r2SCAN with independent particles and HSE06's gap gives silicon diiodide in Pnma, #62 a polarization anisotropy of the absorption onset of 1.40 eV. PET-MAD-S 1.6+D3(BJ) (machine-learned potential) predicts that a sheet of WSSe in R3m (2 layers) has a cleavage energy of 0.5 J/m2. r2SCAN+rVV10 gives sulvanite-type copper tantalum sulfide a calculated bandgap energy of 2.1 eV. As measured, Cu3TaS4 (P-43m) has a band gap of 2.75 eV (powder, optical measurement). PBEsol predicts that GeSi₃ in P3m1, #156 (under biaxial strain of +1.6% in the (0001) plane, other dimensions fixed) (remark: doubtful: the gap is so narrow that the bands may be inverted) has a m_e* of 0.28 m_0. DD-r2SCANH with spin-orbit coupling predicts that RbInH₂ in Cmcm, #63 has a DD-r²SCANH direct–fundamental gap difference E_g,dir − E_g of 0.03 eV. PBEsol predicts that B1 barium telluride has a modulus of rigidity (Hill average) of 17.87 GPa, a Young's modulus (Voigt–Reuss–Hill average) of 45.25 GPa, an elastic stiffness c11 of 78.72 GPa, an elastic stiffness c12 of 8.99 GPa and an elastic stiffness c44 of 11.03 GPa. r2SCAN predicts that K₂Pd₃S₄ in Fmmm, #69 has a density ρ of 4.12 g/cm^3, a decomposition energy (negative if stable) of -31 meV per atom and a cohesive energy of 3.71 eV/atom. HSE06 with spin-orbit coupling gives Tl₃VSe₄ in I-43m, #217 a minimum direct gap minus fundamental gap from HSE06 with spin-orbit coupling of 0.00 eV and a HSE06 energy gap without minus with spin-orbit interaction of 0.08 eV. GLLB-SC predicts that K₃AuSn₄ in Pmmn, #59 has a calculated E_g,dir − E_g (GLLB-SC) of 0.16 eV. r2SCAN gives strontium orthotellurate in P2₁/c, #14 a ΔH_f of -2.6 eV/atom. r2SCAN+rVV10 gives Tl2CuNbTe4 in C2 a volume per atom of 32 Å³/atom. SevenNet-0 (machine-learned potential) predicts that InAuPdCu in P3m1, #156 (remark: doubtful: the cell is unstable against strain in DFT) has an elastic stiffness c11 of 96.46 GPa, an elastic stiffness c12 of 99.26 GPa, an elastic stiffness c13 of 101.1 GPa, an elastic stiffness c33 of 168.2 GPa and an elastic stiffness c44 of 41.85 GPa.